First-principles data

Task: estimate the ωB97X result for tetragonal AlInP2 in #115 (+2% biaxial strain in the (001) plane).
Answer: calculated band gap Eg 6.7 eV
When Al0.5In0.5P (alloy, F-43m) is measured, the smallest direct gap is 2.61 eV (film, 6e+17 carriers per cm³, p-type cladding layer in laser structure, photoreflectance).

Q: What does r2SCAN give for orthorhombic CrMo3 in #65?
A: The calculated band gap Eg is 0.0 eV.

Q: What does r2SCAN give for ScCoRuSn in F-43m?
A: The calculated band gap Eg is 0.0 eV.

Q: What does HSE06 give for Mg3(TeO3)2Cl2 in C2/m?
A: The calculated band gap Eg is 4.8 eV.

Q: What does DD-r²SCANH give for YOI in Pmmn?
A: The calculated band gap Eg is 5.1 eV.

Task: estimate the HSE06 result for monoclinic Ga2Cu2SeTe3 in #5 (-1.2% biaxial strain in the (001) plane).
Answer: calculated band gap Eg 1.3 eV

Task: estimate the r²SCAN0 result for vacancy-ordered double perovskite Rb2SeBr6 in #225 (at 8 GPa).
Answer: calculated band gap Eg 2.6 eV

Q: What does HISS give for Hg4S3Te in Pmn21?
A: The calculated band gap Eg is 0.7 eV.

Q: What does HSE12s give for a 2D sheet of tetragonal CuTlSe in #129 (1 layer)?
A: The calculated band gap Eg is 1.3 eV.
As measured, CuTlSe (P4/nmm) has a band gap of 0.56 eV (polycrystal, doped, Arrhenius fit of Hall carrier density).

Q: What does HSE06 give for rhombohedral BiCa3Ba3Sb2H3 in #155?
A: The calculated band gap Eg is 1.4 eV.

Task: estimate the HSE06 result for monoclinic MgSi2O5 in #13.
Answer: calculated band gap Eg 6.8 eV

Q: What does HSE06 give for rhombohedral sodium gallate in #166?
A: The calculated band gap Eg is 5.0 eV.

Q: What does TM give for SrCo2Al9 in P6/mmm?
A: The calculated band gap Eg is 0.0 eV.
In the lab, SrCo2Al9 (P6/mmm) shows a band gap of 0 eV (a metal, no gap).

Task: estimate the r2SCAN result for a (110)-oriented surface of tetragonal PtY5Te4 in #139 (11.9 Å film).
Answer: calculated band gap Eg 0.0 eV

Task: estimate the HSE06 result for monoclinic Ni4Zr4Si3Ge in #6.
Answer: calculated band gap Eg 0.0 eV

Q: What does HSE06 give for rhombohedral Mg2STe in #160?
A: The calculated band gap Eg is 2.4 eV.

Q: What does HSE06 give for monoclinic NbLiO2F2 in #14?
A: The calculated band gap Eg is 5.1 eV.

Q: What does rVV10 give for triclinic C18H4I4N4S4 in #2 (at 4 GPa)?
A: The calculated band gap Eg is 1.1 eV.

Q: What does r2SCAN give for orthorhombic Pd3Zr2Si4 in #64?
A: The calculated band gap Eg is 0.0 eV.

Task: estimate the r2SCAN result for monoclinic Cr2V2C3 in #12.
Answer: calculated band gap Eg 0.0 eV

Q: What does HSE06 give for Cu6Fe2SnS8 in P-4m2?
A: The calculated band gap Eg is 1.0 eV.

Q: What does HSE06 give for LiPbBrCl2 in Cmcm?
A: The calculated band gap Eg is 4.4 eV.

Q: What does HSE06 give for a random alloy of Sr2V0.25Cr0.75O4 in I4/mmm?
A: The calculated band gap Eg is 1.9 eV.

Q: What does r²SCAN+U+rVV10 give for rhombohedral HfMnCl6 in #148?
A: The calculated band gap Eg is 3.7 eV.